| Compound | Symmetry | System | Functional | Result | experiment |
|---|---|---|---|---|---|
| rock-salt RbF | Fm-3m | - | DFT (PBE) | linear CTE α_avg (300 K) 37.64 ppm/K; Grüneisen parameter at 300 K 1.684; Cp at 300 K 51.04 J/(mol K); entropy at 298.15 K 83.10 J/(mol K) | linear thermal expansion coefficient = 27.5 10⁻⁶/K (295 K), Grüneisen parameter = 1.43, heat capacity = 50.5 J/(mol K) (298 K), standard entropy = 18 cal/(mol K) (298 K) |
| Pb5Bi2O4F8 | I4/mmm | - | a learned potential, harmonic, at constant volume, on a structure that the potential relaxed and DFT didn't | lattice specific heat Cv at 298 K (harmonic phonons, ML potential) 435 J/(mol K) | - |
| cubic perovskite RbPaO3 | - | - | PBEsol, quasi-harmonic to first order, at constant pressure | heat capacity at constant pressure at 300 K by PBEsol 110.0 J/(mol K) | - |
| TaW | Pm-3m | - | PET-OMAD-S (machine-learned potential) | linear CTE α_avg (300 K) 6.790 ppm/K; Grüneisen parameter at 300 K 1.962; Cp at 300 K 48.58 J/(mol K); entropy at 298.15 K 73.46 J/(mol K) | - |
| V2H | P42/nnm | element: H | PBEsol, harmonic | ratio of upper to lower edge frequency of the lowest phonon band gap (PBEsol, 1 if no gap) 3.09; phonon zero-point energy (ZPE) with the PBEsol functional 121.3 meV atom⁻¹; S_vib (298 K, PBEsol) 53.4 J/(mol K); constant-volume heat capacity at 298 K (PBEsol, harmonic approximation) 46.8 J/(mol K); normalized first moment of the H partial phonon DOS (PBEsol) 1503 cm⁻¹ | - |
| antifluorite K2Se | Fm-3m | - | DFT (PBEsol) | lowest zone-center optical phonon frequency (negative if imaginary) 120.6 cm⁻¹; linear CTE α_avg (300 K) 27.74 ppm/K; Grüneisen parameter at 300 K 1.324; Cp at 300 K 75.63 J/(mol K); entropy at 298.15 K 133.17 J/(mol K) | - |
| ordered Sc0.5Al0.5N | P4/mmm | - | DFT (PBEsol) | lowest zone-center optical phonon frequency (negative if imaginary) 183.4 cm⁻¹; linear CTE α_avg (300 K) 11.51 ppm/K; linear thermal expansivity normal to the c-axis at 300 K 10.49 ppm/K; linear thermal expansion coefficient parallel to the c axis at 300 K 13.55 ppm/K; Grüneisen parameter at 300 K 2.536; Cp at 300 K 38.00 J/(mol K) | - |
| Pb2SnSSe2 | I4mm | - | DFT (PBEsol) | entropy at 298.15 K 283.98 J/(mol K) | - |
| TlScSe2 | R-3m | - | r2SCAN+rVV10, harmonic, at constant volume | CV(298 K) from r2SCAN harmonic phonons 96.0 J/(mol K) | - |
| AlH3 | R-3c | at 6 GPa | DFT-LDA | entropy at 298.15 K 28.668 J/(mol K) | AlH3 (hexagonal, R-3c) at ambient pressure: standard entropy = 30 J/(mol K) (298.15 K) |
| ScNb2As | Cmcm | - | a learned potential, harmonic, at constant volume, on a structure that the potential relaxed and DFT didn't | lattice specific heat Cv at 298 K (harmonic phonons, ML potential) 92.8 J/(mol K) | - |
| PrRu2B2 | Fddd | - | PBEsol, quasi-harmonic to first order, at constant pressure | heat capacity at constant pressure at 300 K by PBEsol 103.5 J/(mol K) | - |